Calculated properties

Within DFT-HSE06, hexagonal CaAgP in P-62m is found to have a theoretical minimum vertical gap between the valence and conduction bands of 0.15 eV, a theoretical band gap including spin-orbit coupling of 0.15 eV and a theoretical minimum direct band gap with spin-orbit coupling of 0.15 eV.

monoclinic ordered CdSnSb1.5P0.5 in C2 was studied in DFT-HSE06, where its theoretical minimum vertical gap between the valence and conduction bands equals 0.35 eV and its theoretical band gap including spin-orbit coupling equals 0.21 eV.

monoclinic Ca3S2Cl2 in C2/m was studied in DFT-HSE06, where its theoretical minimum vertical gap between the valence and conduction bands equals 4.57 eV and its theoretical band gap including spin-orbit coupling equals 4.28 eV.

Within DFT-HSE06, monoclinic C3H5CuN4S in P21/c is found to have a theoretical minimum vertical gap between the valence and conduction bands of 3.79 eV and a theoretical band gap including spin-orbit coupling of 3.78 eV.

hexagonal ordered SrMgGe0.5Si0.5 in P-6m2 was studied in DFT-HSE06, where its theoretical minimum vertical gap between the valence and conduction bands equals 0.71 eV and its theoretical band gap including spin-orbit coupling equals 0.27 eV.

Within DFT-HSE06, trigonal ordered Ga0.5Al0.5SiSe in P-3m1 is found to have a theoretical minimum vertical gap between the valence and conduction bands of 1.56 eV.

Within DFT-r2SCAN, monoclinic Cs5ReO6 in C2/m is found to have a theoretical minimum vertical gap between the valence and conduction bands of 2.75 eV and a theoretical band gap including spin-orbit coupling of 2.66 eV.

monoclinic Li2BaP2O7 in C2/c was studied in DFT-HSE06, where its theoretical minimum vertical gap between the valence and conduction bands equals 7.56 eV and its theoretical band gap including spin-orbit coupling equals 7.43 eV.

tetragonal AmOCl in P4/nmm was studied in DFT-HSE06, where its theoretical minimum vertical gap between the valence and conduction bands equals 2.26 eV.

SrPb4Te5 in I4/mmm was studied in DFT-HSE06, where its theoretical minimum vertical gap between the valence and conduction bands equals 1.45 eV.

CdIn2F4 in I4/mmm was studied in DFT-HSE06, where its theoretical minimum vertical gap between the valence and conduction bands equals 1.97 eV and its theoretical band gap including spin-orbit coupling equals 1.15 eV.

Within DFT-HSE06, CsSmSiS4 in P212121 (remark: 4f levels left out) is found to have a theoretical minimum vertical gap between the valence and conduction bands of 3.91 eV and a theoretical band gap including spin-orbit coupling of 3.88 eV.

monoclinic K2UI2Br4 in C2/m was studied in DFT-HSE06, where its theoretical minimum vertical gap between the valence and conduction bands equals 2.84 eV.

orthorhombic CdMn3Ti2O8 in P2221 was studied in r2SCAN+U, where its theoretical minimum vertical gap between the valence and conduction bands equals 2.28 eV.

Within DFT-HSE06, cubic VMoF6 in Fm-3m is found to have a theoretical minimum vertical gap between the valence and conduction bands of 3.65 eV.

Rh2O3(II)-type In2O3 was studied in r2SCANh, where its theoretical minimum vertical gap between the valence and conduction bands equals 2.44 eV, its theoretical band gap including spin-orbit coupling equals 2.44 eV, its density equals 7.55 g/cm3 and its E_compound − E_competing phases equals 40 meV per atom. In experiments on In2O3 (Ia-3), the band gap is 2.6 eV and the band gap is 2.7 eV (300 K, indirect). In experiments on In2O3 (bcc, Ia-3), the density is 7.18 g/cm³.

Li2BiSbSe4 in P21/m was studied in DFT-HSE06, where its theoretical minimum vertical gap between the valence and conduction bands equals 1.71 eV.

Fr3GeS3 in C2/m was studied in DFT-HSE06, where its theoretical minimum vertical gap between the valence and conduction bands equals 3.06 eV, its theoretical band gap including spin-orbit coupling equals 2.85 eV and its theoretical minimum direct band gap with spin-orbit coupling equals 3.04 eV.

Within r2SCAN+rVV10, NaYSn2Br8 in P2/m is found to have a theoretical minimum vertical gap between the valence and conduction bands of 2.87 eV and a theoretical band gap including spin-orbit coupling of 2.79 eV.

Sr2CoPtO6 in P21/c was studied in DFT-HSE06, where its theoretical minimum vertical gap between the valence and conduction bands equals 0.53 eV.

Within GW (G₀W₀@r2SCAN), ilmenite-type TiSnO3 is found to have a theoretical minimum vertical gap between the valence and conduction bands of 2.96 eV, a quasiparticle weight at the valence band maximum of 0.78, a quasiparticle renormalization factor Z at the CBM of 0.74, a theoretical band gap including spin-orbit coupling of 2.51 eV and a theoretical minimum direct band gap with spin-orbit coupling of 2.92 eV. In the lab, it shows a band gap of 1.82 eV (powder, diffuse reflectance).

alpha-CoV2O6 in C2/m was studied in DFT-HSE06, where its theoretical minimum vertical gap between the valence and conduction bands equals 3.25 eV.

Sr2AuP in Fm-3m was studied in DFT-HSE06, where its theoretical minimum vertical gap between the valence and conduction bands equals 1.28 eV, its density equals 6.27 g/cm3 and its E_compound − E_competing phases equals 78 meV per atom.

orthorhombic NaBaYSe3 in Cmcm was studied in DFT-HSE06, where its theoretical minimum vertical gap between the valence and conduction bands equals 2.58 eV, its theoretical band gap including spin-orbit coupling equals 2.25 eV, its density equals 4.76 g/cm3 and its E_compound − E_competing phases equals 155 meV per atom.